Simulation summary

| compound | space group | case | theory | result | experiment |
|---|---|---|---|---|---|
| Mg5Rh6As6 (magnesium rhodium arsenide) | #229 | - | r2SCAN | theoretical density 7.12 g cm⁻³; E_hull (compound itself excluded from the hull) 37 meV per atom; E_coh 4.11 eV/atom; total DOS at the Fermi energy 0.32 per eV per atom | - |
| Cs3MnSiO5 | #26 | - | r²SCAN+U | net magnetization 0.00 Bohr magnetons per atom | - |
| bismuth platinate pyrochlore | - | - | PBEsol | atomic volume 12.8 Å^3/atom | volume 12.68 Å³/atom (diffraction) |
| GaAlN2 (gallium aluminum nitride) | #160 | -1.6% biaxial strain parallel to (0001) | rev-vdW-DF2 | atomic volume 10.8 Å^3/atom | - |
| Ag5Ge2Cl9 | #2 | - | r2SCAN | theoretical density 4.35 g cm⁻³; E_hull (compound itself excluded from the hull) 76 meV per atom; E_coh 2.78 eV/atom | - |
| intermetallic NiRuAl2 | #225 | - | PBE | DOS within ~0.4 eV of E_F 0.379 states/eV per atom; Hill shear modulus 84.96 GPa; E_VRH 220.4 GPa; ω_max(Γ) of the simulation cell 333.1 cm-1; Poisson's ratio (Voigt–Reuss–Hill average) 0.297; polycrystalline longitudinal sound velocity 6.522 km/s | - |
| potassium hexabromostannate | #148 | - | HSE06 | computed direct gap E_g^dir 2.60 eV | - |
| SrCaAu2Ge2 | P-6m2 | - | r2SCAN | atomic volume 22.6 Å^3/atom | - |